Computed values

Calculations on triclinic Fe3F10 (space group #2) with DFT-PBE yield a formation enthalpy of -2.08 eV atom⁻¹.
Calculations on rock-salt SrSe (space group #225) with r2SCAN+D3(BJ) yield an average volume per atom of 30.4 Å3/atom. In the lab, it shows a volume of 30.23 Å³/atom (diffraction).
With DFT-PBEsol, we obtain for SbAl3As4 (space group P-43m) (remark: without LO-TO splitting) a top zone-centre optical mode of 331 1/cm.
With DFT-r2SCAN, we obtain for cubic GdHg2Cd (space group #225) a maximum local magnetic moment of 7.13 μ_B, a spontaneous magnetization of 0.00 T, an unsigned degree of spin polarisation at E_F of 0.0 % and a lowest energy among non-FM spin configurations, referenced to FM of -17 meV per magnetic atom.
Calculations on cubic NiRu2Al (space group #216) with DFT-PBEsol yield a softest optical mode frequency at q = 0 (negative if unstable) of 118.0 1/cm.
Calculations on orthorhombic Y2Se3Br (space group #63) with rev-vdW-DF2 yield a formation enthalpy of -1.75 eV atom⁻¹.
With r2SCAN+U, we obtain for monoclinic CoSiO3 (space group #15) a crystallographic density D_x of 4.32 g/cm³ and a formation energy ΔE_cp relative to the most competing phases of 13 meV per atom. Experiment gives CoSiO3 (orthopyroxene, Pbca) a density of 4.222 g/cm³.
Calculations on trigonal In3PAs2 (space group #156) with DFT-PBE yield an average volume per atom of 29.0 Å3/atom.
Calculations on orthorhombic LiBiSeBr2 (space group #36) with r2SCAN+D4 yield a formation enthalpy of -1.03 eV atom⁻¹.
Calculations on cubic CoAgAl2 (space group #225) with DFT-PBE yield a formation enthalpy of -0.17 eV atom⁻¹.
Calculations on monoclinic Ge2BrCl3 (space group #11) with optB86b-vdW yield a crystallographic density D_x of 3.50 g/cm³ and a formation energy ΔE_cp relative to the most competing phases of 7 meV per atom.
With r2SCAN+rVV10, we obtain for trigonal PtTe2 (space group #164) a spectral width of the hyperbolic region of 0.00 eV, a C* of 3, a perceptual lightness L* of 84, an a* (CIE 1976 L*a*b*) of -3, a b* (yellowness/blueness) of 1 and a smallest principal value of ħω_p of 4.00 eV.
With DFT-r2SCAN, we obtain for trigonal LiBiSb2 (space group #164) a total solar absorptance of a smooth, flat surface of 5 %, a plasmonic FOM (−Re ε/Im ε) at 350 nm of 6.35, a R(350 nm) of 90 %, a visible light transmittance of a film 10 nm thick of 31 % and a polarization contrast in reflectance at 350 nm of 1 points.
With DFT-r2SCAN, we obtain for LiTaH4 (space group I41/amd) a crystallographic density D_x of 7.18 g/cm³, an atomisation energy per atom of 3.42 eV atom⁻¹ and a density of states at the Fermi energy of 0.142 per eV per atom.
With DFT-r2SCAN, we obtain for hexagonal InSb (space group #194) a magnetic moment per atom of 0.00 μ_B/atom.
With DFT-PBEsol, we obtain for hexagonal SrPd3In2 (space group #183) an electrical resistivity of a square nanowire 8 nm wide at room temperature of 9.6 μΩ·cm.
Calculations on orthorhombic Li2PbGeS4 (space group #65) with DFT-r2SCAN yield a magnetic moment per atom of 0.00 μ_B/atom.
Calculations on tetragonal LiBeSb (space group #129) with PET-OMAD-S (machine-learned potential) yield a stiffness matrix element C44 of 22.99 GPa, a Poisson's ratio from the Hill-averaged bulk and shear moduli of 0.283, a longitudinal sound speed in the polycrystalline material of 4.050 km s⁻¹, a speed of sound (shear waves, polycrystal) of 2.229 km s⁻¹ and a Debye temperature derived from elastic moduli of 285.3 K.
With DFT-PBE, we obtain for tetragonal RbLiSe (space group #129) a K_0 of 21 GPa.
With DFT-r2SCAN, we obtain for orthorhombic CaMn4Zn4Ge4 (space group #44) a maximum local magnetic moment of 3.46 μ_B, a spontaneous magnetization of 0.00 T, an unsigned degree of spin polarisation at E_F of 0.0 % and a lowest energy among non-FM spin configurations, referenced to FM of -8 meV per magnetic atom.
Calculations on cubic LuPt2Cu (space group #225) with DFT-r2SCAN yield a magnetic moment per atom of 0.00 μ_B/atom.
With DFT-r2SCAN, we obtain for trigonal Ti3Fe4Sb3 (space group #156) a crystallographic density D_x of 7.59 g/cm³, a formation energy ΔE_cp relative to the most competing phases of 88 meV per atom, an atomisation energy per atom of 4.29 eV atom⁻¹ and a density of states at the Fermi energy of 0.54 per eV per atom.
With DFT-PBE, we obtain for half-Heusler LiMgSb an average volume per atom of 24.7 Å3/atom.
Calculations on Cs2TlF5 (space group Cmcm) with DFT-r2SCAN yield an average volume per atom of 24.7 Å3/atom.
Calculations on cubic LuRh2Sn (space group #225) with DFT-r2SCAN yield a crystallographic density D_x of 11.86 g/cm³, an atomisation energy per atom of 5.45 eV atom⁻¹ and a density of states at the Fermi energy of 0.474 per eV per atom.
Calculations on tetragonal EuCuTeF (space group #129) with r2SCAN+rVV10 (remark: the magnetic order is undecided) yield a maximum local magnetic moment of 6.74 μ_B, a spontaneous magnetization of 1.03 T and a lowest energy among non-FM spin configurations, referenced to FM of 0.0 meV per magnetic atom.
With rVV10, we obtain for Mo2S2SeTe (space group P3m1) (+0.5% biaxial strain in the (0001) plane) an a-axis lattice constant of 3.360 Å, a unit-cell parameter c of 13.04 Å, a crystallographic density D_x of 6.024 g/cm³, a mean nearest-neighbour (NN) spacing of 2.525 Å, a distance from selenium to the closest atom in its first coordination shell of 2.578 Å and a maximum distance from Se to its first-shell neighbors of 2.578 Å.
Calculations on Cu3Au-type Pd3Pb with PET-OMAD-S (machine-learned potential) yield a Voigt–Reuss–Hill shear modulus of 50.86 GPa, a Young's modulus (Voigt–Reuss–Hill average) of 136.4 GPa, a stiffness matrix element C11 of 196.6 GPa, a stiffness matrix element C12 of 115.6 GPa, a stiffness matrix element C44 of 59.22 GPa and a Poisson's ratio from the Hill-averaged bulk and shear moduli of 0.341.
With DFT-r2SCAN, we obtain for monoclinic TaNb2Os4Ir (space group #6) a computed band gap E_g of 0.00 eV.
With DFT-PBE, we obtain for orthorhombic MgZn3Se4 (space group #25) a static k value of 9.8.
With DFT-r2SCAN, we obtain for hexagonal Na2CrNbO4 (space group #194) a crystallographic density D_x of 5.04 g/cm³, a formation energy ΔE_cp relative to the most competing phases of 0 meV per atom and an atomisation energy per atom of 5.31 eV atom⁻¹.
With DFT-r2SCAN, we obtain for orthorhombic PbZrO3 (space group #38) (-0.8% biaxial strain in the (001) plane) a maximum distance from Zr to its first-shell neighbors of 2.222 Å and an out-of-plane strain normal to (001) of 0.750 %.